As measured, RbBe2BO3F2 (R32) has a size of the birefringence of 0.078 (at 400 nm). RbBe2BO3F2 (R32) was studied in r²SCAN, where its lowest optical phonon frequency at Γ (imaginary shown as negative) equals 75.95 1/cm, its relative permittivity εr (electronic contribution, averaged over directions) equals 2.162, its direction-averaged n(0) equals 1.470 and its refractive index difference ne − no equals -0.071. LuTaS4 (No. 15) was studied in HSE12+SOC, where its lowest optical phonon frequency at Γ (imaginary shown as negative) equals 70.55 1/cm. ZrP2O6F2 (No. 164) (+1% biaxial strain in the (0001) plane) was studied in HSE06+D3(BJ), where its lowest optical phonon frequency at Γ (imaginary shown as negative) equals 52.45 1/cm. Zr2Sn3Se10 (No. 12) was studied in rVV10, where its lowest optical phonon frequency at Γ (imaginary shown as negative) equals 37.61 1/cm. Ti2CrFe (No. 225) was studied in MACE-MPA-0 (machine-learned potential), where its lowest optical phonon frequency at Γ (imaginary shown as negative) equals 221.6 1/cm. ZnPb4Se5 (No. 166) was studied in MACE-MPA-0 (machine-learned potential), where its lowest optical phonon frequency at Γ (imaginary shown as negative) equals -34.70 1/cm. Within GGA-PBEsol, Th2N2Se (P-3m1) is found to have a lowest optical phonon frequency at Γ (imaginary shown as negative) of 99.72 1/cm, a relative permittivity εr (electronic contribution, averaged over directions) of 8.341 and a direction-averaged n(0) of 2.888. CdIn4P4Se (No. 160) was studied in MACE-MPA-0 (machine-learned potential), where its lowest optical phonon frequency at Γ (imaginary shown as negative) equals 30.20 1/cm. cubic SnO2 (No. 205) (+0.5% uniaxial strain along [111]) was studied in HSE, where its lowest optical phonon frequency at Γ (imaginary shown as negative) equals 115.3 1/cm. Ca2SCl2 (R-3m) was studied in r²SCAN+D3(BJ), where its lowest optical phonon frequency at Γ (imaginary shown as negative) equals 93.99 1/cm, its mean κ_lat (T = 300 K) equals 6.270 W/m-K, its κ_lat ⊥ c at 300 K equals 8.666 W/m-K and its orientation-averaged phonon thermal conductivity at 300 K for isotopically pure material equals 6.408 W/m-K. Within GFN1-xTB (tight binding), Al2PAs (No. 166) is found to have a lowest optical phonon frequency at Γ (imaginary shown as negative) of 25.65 1/cm. V2Ru3Zn (No. 123) (-2.4% uniaxial strain along [001]) was studied in PET-OMAD-S (machine-learned potential), where its lowest optical phonon frequency at Γ (imaginary shown as negative) equals 114.8 1/cm. Within PET-MAD-S 1.6 (machine-learned potential), NiAl (No. 59) is found to have a lowest optical phonon frequency at Γ (imaginary shown as negative) of 124.9 1/cm. Within PET-MAD-S 1.6 (machine-learned potential), ScPt2Zn3 (No. 191) is found to have a lowest optical phonon frequency at Γ (imaginary shown as negative) of -27.50 1/cm. wurtzite InP (No. 186) (-2.4% uniaxial strain along [11-20], other dimensions held) was studied in Vashishta (force field), where its lowest optical phonon frequency at Γ (imaginary shown as negative) equals 67.73 1/cm. Within r²SCAN, HgPb3S2Se2 (No. 25) is found to have a lowest optical phonon frequency at Γ (imaginary shown as negative) of -54.89 1/cm. Within PET-OMat-S (machine-learned potential), Sc2MnRuCo4C2 (No. 139) is found to have a lowest optical phonon frequency at Γ (imaginary shown as negative) of 116.6 1/cm. Within GGA-PBEsol, Sn4Se2STe (No. 65) (on the lattice of Pb4Se2STe) is found to have a lowest optical phonon frequency at Γ (imaginary shown as negative) of -62.62 1/cm. Within r²SCAN+D3(BJ), CsAlTe2 (No. 15) is found to have a lowest optical phonon frequency at Γ (imaginary shown as negative) of 24.94 1/cm, a relative permittivity εr (electronic contribution, averaged over directions) of 4.498 and a direction-averaged n(0) of 2.121. Within HSE, LaHgAsO (No. 129) is found to have a lowest optical phonon frequency at Γ (imaginary shown as negative) of 33.65 1/cm. Na2CuAs (No. 63) (+1% uniaxial strain along [001]) was studied in r²SCAN, where its lowest optical phonon frequency at Γ (imaginary shown as negative) equals 93.87 1/cm. Ti3Au (No. 123) (+2% biaxial strain in the (001) plane) was studied in BEEF-vdW, where its lowest optical phonon frequency at Γ (imaginary shown as negative) equals 100.7 1/cm. Ca2Pd3 (No. 71) was studied in PET-OMat-S (machine-learned potential), where its lowest optical phonon frequency at Γ (imaginary shown as negative) equals 63.82 1/cm. Within vdW-DF2, SrPdH4 (Immm) (+3% shear strain between [001] and [100]) is found to have a lowest optical phonon frequency at Γ (imaginary shown as negative) of 91.53 1/cm. When Zn2SiO4 (phase not stated) is measured, the size of the birefringence is 0.009 (at 589 nm, biaxial form). When Zn2SiO4 (willemite) is measured, the refractive index is 1.691 (natural mineral). Within GGA-PBEsol, Zn2SiO4 (No. 121) is found to have a lowest optical phonon frequency at Γ (imaginary shown as negative) of 138.2 1/cm, a relative permittivity εr (electronic contribution, averaged over directions) of 3.288, a direction-averaged n(0) of 1.813 and a refractive index difference ne − no of -0.009. Within HSE06+D3(BJ), ZrCl3Br (No. 31) (on the lattice of SnCl3Br) is found to have a lowest optical phonon frequency at Γ (imaginary shown as negative) of 36.87 1/cm. La2ZnGa (No. 25) was studied in GGA-PBEsol, where its lowest optical phonon frequency at Γ (imaginary shown as negative) equals 43.10 1/cm. BeAu2SiTe4 (No. 82) was studied in PET-OMat-S (machine-learned potential), where its lowest optical phonon frequency at Γ (imaginary shown as negative) equals 20.77 1/cm. Within HSE, AuInAg2 (No. 123) is found to have a lowest optical phonon frequency at Γ (imaginary shown as negative) of 64.00 1/cm. pyrite-type SiN2 (+2% uniaxial strain along [111], other dimensions held) was studied in r²SCAN, where its lowest optical phonon frequency at Γ (imaginary shown as negative) equals 411.7 1/cm, its relative permittivity εr (electronic contribution, averaged over directions) equals 5.265, its direction-averaged n(0) equals 2.295 and its refractive index difference ne − no equals 0.026. Within EAM (force field), Pt3Au2 (No. 164) is found to have a lowest optical phonon frequency at Γ (imaginary shown as negative) of 28.03 1/cm. MgHgSe2 (No. 115) (+2.4% biaxial strain in the (001) plane) was studied in PET-OMat-S (machine-learned potential), where its lowest optical phonon frequency at Γ (imaginary shown as negative) equals 42.66 1/cm, its mean κ_lat (T = 300 K) equals 1.772 W/m-K, its κ_lat ⊥ c at 300 K equals 2.077 W/m-K, its κL along the c axis at 300 K equals 1.163 W/m-K and its orientation-averaged phonon thermal conductivity at 300 K for isotopically pure material equals 1.793 W/m-K.